r2SCAN gives H_i in MgZn2-type BaMg2 a H binding energy (one added atom) of 0.39 eV, a volume change on inserting one H atom of 0.6 Å^3 and a M_tot(host cell + one H atom) − M_tot(host cell) of 0.00 μ_B. r2SCAN+SOC predicts that TlNO3-III (Pnma) has a spin-splitting energy ΔE (VB) of 0.00 meV, a spin-splitting coefficient α_VB of 0.00 eV Å, a conduction band spin-splitting energy of 0.00 meV and a conduction-band spin-splitting constant α of 0.00 eV Å. PBE predicts that CsBi3Se5 (cesium bismuth selenide) (Pnma) has an enthalpy of formation of -0.60 eV per atom. r2SCAN gives Pd9Ag2Au intermetallic (P4/mmm) a Pd 4d orbital occupancy per atom of 9.3, a centre of gravity of the occupied Pd 4d states with respect to the Fermi energy of -2.26 eV, an Ag 4d orbital occupancy per atom of 9.8, a centre of gravity of the occupied Ag 4d states with respect to the Fermi energy of -4.20 eV, an Au 5d orbital occupancy per atom of 9.7 and a centre of gravity of the occupied Au 5d states with respect to the Fermi energy of -3.97 eV. r2SCAN+U predicts that MnSnGeO6 (P-31c) has a mean atomic volume of 10.1 A^3/atom. PBEsol gives Ba3Sc4O9 (R-3) (+4.5% biaxial strain in the (11-20) plane) a lowest zone-centre optic mode frequency (negative when imaginary) of -27.40 1/cm, a mean clamped-ion dielectric constant of 4.711 and a mean long-wavelength refractive index of 2.171. r2SCAN gives Tl3HgZn2F9 (thallium mercury zinc fluoride) (P-3m1) an average Bader volume per Tl atom of 25.8 Å^3, an average Bader volume per Hg atom of 16.8 Å^3, an average Bader volume per Zn atom of 8.4 Å^3 and an average Bader volume per F atom of 13.1 Å^3. r2SCAN predicts that Hf3VRh2 (P4/mmm) has a V spin moment magnitude (with SOC) of 1.90 μ_B. r2SCAN predicts that La2Pd4InP3 (P-4m2) has a D(E_F) of 0.30 per eV per atom. HSE06 gives CsAg2Br3 (cesium silver bromide) (Cmcm) a theoretical minimum direct band gap of 3.31 eV and a theoretical band gap with SOC of 3.24 eV. r2SCAN+U gives InV(PO4)2 (C2/m) (at 300 K) a frequency below which phonons contribute 50% of κ_L in 100 nm grains of 108 1/cm and a frequency below which phonons contribute 90% of κ_L in 100 nm grains of 264 1/cm. r2SCAN+U+rVV10 gives Rb3Mn2Br2Cl5 (I4/mmm) (at 300 K) a lattice thermal conductivity (κ_l) along [100] of 1.1 W m-1 K-1, a lattice thermal conductivity κ_l in the b direction of 1.1 W m-1 K-1 and a LTC along the c-axis of 0.55 W m-1 K-1. GW (G0W0 from r2SCAN) gives Ag2HfS3 (silver hafnium sulfide) (Cmce) a theoretical band gap of 1.98 eV. r2SCAN+U gives Cs2KCeCl6 (Fm-3m) a separation of the two highest valence bands in the VBM spin channel of 2.41 eV and a separation of the valence-band edges of the two spin channels of 2.42 eV. HISS predicts that MnBiO3 (Pm-3m) has a theoretical band gap of 0.00 eV. When MnBiO3 (monoclinic distorted perovskite, C2/c) is measured, the band gap is 0.9 eV (powder, soft X-ray emission and absorption). r2SCAN+rVV10 predicts that TiTa4S10 (titanium tantalum sulfide) (R3m) has an elastic constant C11 of 196 GPa, an elastic constant C12 of 68.1 GPa, an elastic constant C13 of 7.4 GPa, an elastic constant C33 of 47.2 GPa, an elastic constant C44 of 10.2 GPa and an elastic constant C14 of -2.5 GPa. r2SCAN gives CaAgSeF (P4/nmm) an ω_LO,max of 412 1/cm. r2SCAN gives Ti2Ni2Sb (titanium nickel antimonide) (P4/mbm) an enthalpy of formation of -0.44 eV per atom. MS2 gives Hg_Zn (site 1 of 2) in ordered Mg0.5Zn0.5O (Pmma) (1 in 8) (remark: doubtful: it includes the strain energy of another functional's geometry) a substitution energy of 3.60 eV. r2SCAN+rVV10 gives C15H15ClCuN3 (Cmc2_1) a theoretical minimum direct band gap of 2.10 eV. r2SCAN gives Gd3GaO6 (gadolinium gallium oxide) (R-3) a total magnetic moment per atom of 0.00 μB/atom. r2SCAN predicts that LaMgAu4Zn2 intermetallic (R-3m) has a colour parameter L* of 84, a CIE a* of 4, a colour coordinate b* of 2 and a colour coordinate C* (CIELAB) of 5. LDA predicts that the (001) surface of Ni6AuZn5 (P2/m) (18.7 Å film) has a DOS within ~0.2 eV of E_F of 0.420 states/eV per atom. r2SCAN+U gives NaCaCoF6 (sodium calcium cobalt fluoride) (P-31c) (remark: the magnetic order is undecided) a total magnetic moment per atom of 0.00 μB/atom. r2SCAN+D3(BJ)-ATM gives Cs5AuBr4 (cesium gold bromide) (I4/mmm) a mean atomic volume of 47.7 A^3/atom. r2SCAN+rVV10 gives layered LiNbO2(0001) with a trigonal PtSe2(0001) overlayer (remark: this method failed a lab check: work of separation) a work of separation of 0.74 J/m^2. PBEsol predicts that CoAg3Cu2 intermetallic (P3m1) has a transverse sound velocity v_t of the polycrystalline aggregate of 2.145 km/s and a Debye temperature from elastic constants of 298.1 K. r2SCAN predicts that La7RuPt4 intermetallic (Cm) has a V_zz(Ru) of 3.19 ×10²¹ V/m², a Ru-site field-gradient asymmetry parameter of 0.45, a magnitude of the Ru quadrupole coupling constant of 35.5 MHz and a highest ν_NQR(Ru) of 10.3 MHz. r2SCAN predicts that LaRhIr2B2 (Cmmm) has a V_zz(La) of 33.5 ×10²¹ V/m², a La-site field-gradient asymmetry parameter of 0.11, a magnitude of the La quadrupole coupling constant of 167 MHz, a highest ν_NQR(La) of 35.8 MHz and a Rh-site field-gradient asymmetry parameter of 0.68. DD-RSH-CAM gives H_i in monoclinic Bi4Ti3O12 a donor level (+/0) above E_v of 3.04 eV. LDA gives AgNSiO (Cmcm) a DOS within ~0.2 eV of E_F of 0.334 states/eV per atom. r2SCAN predicts that Mg2Ag9Ga intermetallic (P4/mmm) has a position of the reflectivity dip of 440 nm and a reflectance at the dip of 53 %.